Calculated properties

| Formula | Symmetry | System | Functional | Remark | Result | measured |
|---|---|---|---|---|---|---|
| RbAuSe | Cmcm | neutral Rb-on-Au antisite, under +1.5% of biaxial strain in the (001) plane, 24-atom cell, from the pure elements | SevenNet-0 (machine-learned potential) | doubtful: it relaxed to a cell whose proportions differ from the given one's by over 8% | formation enthalpy -0.49 eV | - |
| TaVMoC2 | R3m | - | PBEsol | - | ρ(300 K) 31.4 μΩ cm | - |
| cubic BaF2 | Fm-3m | - | PET-OMAD-S (machine-learned potential) | - | V/N 19.5 Å^3/atom | volume = 19.86 Å³/atom (diffraction) |
| AcPaO4 | R-3m | - | r²SCAN | - | mass density 9.69 g cm⁻³; atomisation energy per atom 7.49 eV atom⁻¹ | - |